Calculated properties

crystal & symmetry & case & method & remark & result & measured \\
\hline
NiCu & #12 & (001) face, 4.2 Å film & vdW-DF-cx & doubtful & spin polarisation in the vicinity of the Fermi level -61.07 % & - \\
CaWF₆ & #148 & - & r²SCAN+U & - & energy above the convex hull 0.0 meV/atom; D_calc 4.23 g/cc & - \\
BaAg₂ & #74 & on the lattice of BaZn2 & HSE & - & average DOS within approximately ±0.4 eV of the Fermi level 0.400 states/eV per atom; GH 16.36 GPa; Hill-averaged Young's modulus 43.72 GPa; ν_VRH 0.336; vL (polycrystal) 3.025 km s⁻¹; transverse acoustic velocity vT in polycrystalline form 1.504 km s⁻¹ & - \\
CoPtSi₄ & #123 & at 6 GPa & WC & - & average DOS within approximately ±0.2 eV of the Fermi level 0.204 states/eV per atom & - \\
BaSr₂Si₃O₉ & #2 & at 600 K & r²SCAN & - & lattice thermal conductivity κL 1.0 W/(m·K); lattice thermal conductivity κl in the absence of isotopic disorder 1.0 W/(m·K); phonon thermal conductivity κph in grains of size 100 nm 0.95 W/(m·K); thermal diffusivity α (lattice only) 0.41 mm²/s; volumetric heat capacity at constant volume 2.54 MJ/(m³ K); anharmonic phonon line width in % of frequency (heat-capacity-weighted average) 5.1 & - \\
Sn₂I₃Cl & #12 & - & r²SCAN+rVV10 & - & mean energy of the filled chlorine 3p states measured from the valence band edge -2.79 eV & - \\
Cs₂Sr(TeO₄)(TeO₃) & #156 & - & HSE & - & calculated minimum direct band gap 4.38 eV & - \\
zinc-blende gallium mononitride & #216 & - & HSE06+D3 & - & E_f -0.65 eV atom⁻¹ & GaN (P63mc): formation enthalpy -160 kJ/mol (298 K, thermochemical tables) \\